DFT results

formula, space group, case, theory, remark, result, measured
As1 K1 Mg1, P4/nmm, -, r2SCAN+rVV10 with independent particles and r2SCAN+rVV10's gap, -, ion-clamped dielectric constant within the independent-particle approximation (IPA) 6.59; spread of the absorption onset energy E_onset between polarisations 0.43 eV, -
C1 Li1, Immm, -, DFT-LDA, -, mean atomic volume 10.9 Å3/atom, volume 11.99 Å³/atom (diffraction)
Br1 Ca2 F2 I1, P4mm, -, vdW-DF3-opt2, -, mass density 4.15 g/cm^3; energy above the convex hull of competing phases 5 meV atom⁻¹, -
Nb6 Pb1 Sn1, Pm-3, -, DFT (r2SCAN), doubtful: the cell and its end members may not have kept one structure, mixing enthalpy with respect to Pm-3n Nb3Sn and Pm-3n Nb3Pb 0.101 meV atom⁻¹, -
B2 nickel monoaluminide, -, -, DFT (PBEsol), -, mean density of states in a window of roughly ±0.2 eV centred on EF 0.410 states/eV per atom; mean magnitude of the group velocity on the Fermi surface 7.079 10⁵ m/s; GH 79.48 GPa; modulus of elasticity (Hill average) 206.9 GPa; elastic constant C11 225.2 GPa; elastic constant C12 148.2 GPa, "shear modulus 71.5 GPa (polycrystal, 295 K), Young's modulus 206 GPa (B2), C11 211.5 GPa (B2), C12 143.2 GPa (single crystal)"
F6 Ga2 Si1, P-3m1, -, r2SCAN+rVV10, -, mass density 3.90 g/cm^3; energy above the convex hull of competing phases 123 meV atom⁻¹; cohesive energy per atom 4.44 eV/atom, -
T2-MgAl2C2, -, -1.6% biaxial strain in the (11-20) plane, DFT (PBEsol), -, GH 104.0 GPa; modulus of elasticity (Hill average) 254.2 GPa; energy relative to the unstrained structure 5.856 meV atom⁻¹; average in-plane stress (σxx + σyy)/2 (tensile > 0) -5.090 GPa; Poisson's ratio νH in the Hill approximation 0.222, -
alpha-GeTe, R3m, "+1.5% biaxial strain in the (0001) plane, other dimensions held", PBE0@PBE, -, calculated Eg (direct) 1.606 eV, -